Calculated properties

r2SCAN, harmonic gives TaNiGa (No. 62) a harmonic vibrational entropy at 298 K from r2SCAN of 94.2 J/(mol K), a r2SCAN frequency of the highest-lying Γ phonon before the LO-TO correction of 301 cm^-1, a frequency of the leading phonon instability in r²SCAN (negative, 0 if no mode is unstable) of 0 cm^-1, a r2SCAN-calculated lowest optical vibrational frequency at Γ (minus sign for imaginary modes) of 74 cm^-1, a mean phonon wavenumber at the r²SCAN level of 185 cm^-1 and a vibrational zero-point energy at the r²SCAN level of 34.3 meV atom⁻¹.
r2SCAN, harmonic gives stannite-type Cu2CdSnTe4 a harmonic vibrational entropy at 298 K from r2SCAN of 352.0 J/(mol K), a r2SCAN frequency of the highest-lying Γ phonon before the LO-TO correction of 187 cm^-1, a frequency of the leading phonon instability in r²SCAN (negative, 0 if no mode is unstable) of 0 cm^-1, a r2SCAN-calculated lowest optical vibrational frequency at Γ (minus sign for imaginary modes) of 44 cm^-1, a mean phonon wavenumber at the r²SCAN level of 112 cm^-1 and a vibrational zero-point energy at the r²SCAN level of 20.9 meV atom⁻¹. When it is measured, the highest zone-centre phonon is 196 cm⁻¹ (powder, Raman).
harmonic phonons (r2SCAN, with PBEsol's Born charges) predicts that LiGdTe2 (No. 166) has a harmonic vibrational entropy at 298 K from r2SCAN of 174.8 J/(mol K), a Cv (r2SCAN, harmonic, T = 298 K) of 97.2 J/(mol K), a r2SCAN frequency of the highest-lying Γ phonon before the LO-TO correction of 201 cm^-1, a frequency of the leading phonon instability in r²SCAN (negative, 0 if no mode is unstable) of 0 cm^-1, a r2SCAN-calculated lowest optical vibrational frequency at Γ (minus sign for imaginary modes) of 91 cm^-1 and a mean phonon wavenumber at the r²SCAN level of 108 cm^-1.
r2SCAN, harmonic gives Co3Mn10N13 (No. 12) a harmonic vibrational entropy at 298 K from r2SCAN of 486 J/(mol K), a r2SCAN frequency of the highest-lying Γ phonon before the LO-TO correction of 517 cm^-1, a r2SCAN-calculated lowest optical vibrational frequency at Γ (minus sign for imaginary modes) of 112 cm^-1, a mean phonon wavenumber at the r²SCAN level of 320 cm^-1, a vibrational zero-point energy at the r²SCAN level of 59.4 meV atom⁻¹ and a phonon cutoff frequency from r2SCAN of 535 cm^-1.
harmonic phonons (r2SCAN, with PBEsol+U's Born charges) gives Li13Ni6Ge5O21F3 (Cm) a harmonic vibrational entropy at 298 K from r2SCAN of 768 J/(mol K), a r2SCAN frequency of the highest-lying Γ phonon before the LO-TO correction of 715 cm^-1, a r2SCAN-calculated lowest optical vibrational frequency at Γ (minus sign for imaginary modes) of 53 cm^-1, a mean phonon wavenumber at the r²SCAN level of 374 cm^-1, a vibrational zero-point energy at the r²SCAN level of 69.6 meV atom⁻¹ and a phonon cutoff frequency from r2SCAN of 726 cm^-1.
r2SCAN, harmonic gives FeB-type hafnium monosilicide (HfSi) (No. 62) a harmonic vibrational entropy at 298 K from r2SCAN of 53.8 J/(mol K), a r2SCAN frequency of the highest-lying Γ phonon before the LO-TO correction of 409 cm^-1, a frequency of the leading phonon instability in r²SCAN (negative, 0 if no mode is unstable) of 0 cm^-1, a r2SCAN-calculated lowest optical vibrational frequency at Γ (minus sign for imaginary modes) of 111 cm^-1, a mean phonon wavenumber at the r²SCAN level of 236 cm^-1 and a vibrational zero-point energy at the r²SCAN level of 44.0 meV atom⁻¹.
r2SCAN, harmonic gives BaCu2S2 (No. 62) a harmonic vibrational entropy at 298 K from r2SCAN of 184.5 J/(mol K), a r2SCAN frequency of the highest-lying Γ phonon before the LO-TO correction of 295 cm^-1, a frequency of the leading phonon instability in r²SCAN (negative, 0 if no mode is unstable) of 0 cm^-1, a r2SCAN-calculated lowest optical vibrational frequency at Γ (minus sign for imaginary modes) of 47 cm^-1, a mean phonon wavenumber at the r²SCAN level of 152 cm^-1 and a vibrational zero-point energy at the r²SCAN level of 28.2 meV atom⁻¹.
r2SCAN, harmonic gives ordered Mg0.2Zn0.8Se (No. 156) a harmonic vibrational entropy at 298 K from r2SCAN of 71.4 J/(mol K), a r2SCAN frequency of the highest-lying Γ phonon before the LO-TO correction of 341 cm^-1, a r2SCAN-calculated lowest optical vibrational frequency at Γ (minus sign for imaginary modes) of 20 cm^-1, a mean phonon wavenumber at the r²SCAN level of 161 cm^-1, a vibrational zero-point energy at the r²SCAN level of 29.9 meV atom⁻¹ and a largest phonon wavenumber at the r2SCAN level of 341 cm^-1.
r2SCAN, harmonic gives Zr4CoN2 (Cmcm) a harmonic vibrational entropy at 298 K from r2SCAN of 169.4 J/(mol K), a r2SCAN frequency of the highest-lying Γ phonon before the LO-TO correction of 493 cm^-1, a frequency of the leading phonon instability in r²SCAN (negative, 0 if no mode is unstable) of 0 cm^-1, a r2SCAN-calculated lowest optical vibrational frequency at Γ (minus sign for imaginary modes) of 81 cm^-1, a mean phonon wavenumber at the r²SCAN level of 260 cm^-1 and a vibrational zero-point energy at the r²SCAN level of 48.3 meV atom⁻¹.
harmonic phonons (r2SCAN, with PBEsol+U's Born charges) predicts that Sr2Cu3O5 (Cmmm) has a harmonic vibrational entropy at 298 K from r2SCAN of 236 J/(mol K), a Cv (r2SCAN, harmonic, T = 298 K) of 210 J/(mol K), a r2SCAN frequency of the highest-lying Γ phonon before the LO-TO correction of 584 cm^-1, a frequency of the leading phonon instability in r²SCAN (negative, 0 if no mode is unstable) of 0 cm^-1, a r2SCAN-calculated lowest optical vibrational frequency at Γ (minus sign for imaginary modes) of 62 cm^-1 and a mean phonon wavenumber at the r²SCAN level of 280 cm^-1.
r2SCAN, harmonic gives ZnTi6N4 (Cmcm) a harmonic vibrational entropy at 298 K from r2SCAN of 190 J/(mol K), a r2SCAN frequency of the highest-lying Γ phonon before the LO-TO correction of 616 cm^-1, a frequency of the leading phonon instability in r²SCAN (negative, 0 if no mode is unstable) of 0 cm^-1, a r2SCAN-calculated lowest optical vibrational frequency at Γ (minus sign for imaginary modes) of 85 cm^-1, a mean phonon wavenumber at the r²SCAN level of 358 cm^-1 and a vibrational zero-point energy at the r²SCAN level of 66.5 meV atom⁻¹.
r2SCAN, harmonic predicts that Cu2Al2TeSe3 (C2) has a harmonic vibrational entropy at 298 K from r2SCAN of 275.2 J/(mol K), a r2SCAN frequency of the highest-lying Γ phonon before the LO-TO correction of 359 cm^-1, a frequency of the leading phonon instability in r²SCAN (negative, 0 if no mode is unstable) of 0 cm^-1, a r2SCAN-calculated lowest optical vibrational frequency at Γ (minus sign for imaginary modes) of 63 cm^-1, a mean phonon wavenumber at the r²SCAN level of 178 cm^-1 and a vibrational zero-point energy at the r²SCAN level of 33.2 meV atom⁻¹.
r2SCAN, harmonic predicts that BaCu2Se2 (Pnma) has a harmonic vibrational entropy at 298 K from r2SCAN of 211.5 J/(mol K), a r2SCAN frequency of the highest-lying Γ phonon before the LO-TO correction of 196 cm^-1, a frequency of the leading phonon instability in r²SCAN (negative, 0 if no mode is unstable) of 0 cm^-1, a r2SCAN-calculated lowest optical vibrational frequency at Γ (minus sign for imaginary modes) of 47 cm^-1, a mean phonon wavenumber at the r²SCAN level of 114 cm^-1 and a vibrational zero-point energy at the r²SCAN level of 21.3 meV atom⁻¹.
r2SCAN, harmonic gives AgZn2F5 (No. 63) a harmonic vibrational entropy at 298 K from r2SCAN of 234.4 J/(mol K), a r2SCAN frequency of the highest-lying Γ phonon before the LO-TO correction of 469 cm^-1, a frequency of the leading phonon instability in r²SCAN (negative, 0 if no mode is unstable) of 0 cm^-1, a r2SCAN-calculated lowest optical vibrational frequency at Γ (minus sign for imaginary modes) of 46 cm^-1, a mean phonon wavenumber at the r²SCAN level of 226 cm^-1 and a vibrational zero-point energy at the r²SCAN level of 42.0 meV atom⁻¹.
r2SCAN, harmonic predicts that ZnTi4N3 (No. 194) has a harmonic vibrational entropy at 298 K from r2SCAN of 148.8 J/(mol K), a r2SCAN frequency of the highest-lying Γ phonon before the LO-TO correction of 594 cm^-1, a frequency of the leading phonon instability in r²SCAN (negative, 0 if no mode is unstable) of 0 cm^-1, a r2SCAN-calculated lowest optical vibrational frequency at Γ (minus sign for imaginary modes) of 54 cm^-1, a mean phonon wavenumber at the r²SCAN level of 356 cm^-1 and a vibrational zero-point energy at the r²SCAN level of 66.2 meV atom⁻¹.
r2SCAN, harmonic predicts that Zn2InSbO6 (No. 146) has a harmonic vibrational entropy at 298 K from r2SCAN of 203 J/(mol K), a r2SCAN frequency of the highest-lying Γ phonon before the LO-TO correction of 701 cm^-1, a frequency of the leading phonon instability in r²SCAN (negative, 0 if no mode is unstable) of 0 cm^-1, a r2SCAN-calculated lowest optical vibrational frequency at Γ (minus sign for imaginary modes) of 106 cm^-1, a mean phonon wavenumber at the r²SCAN level of 344 cm^-1 and a vibrational zero-point energy at the r²SCAN level of 63.9 meV atom⁻¹.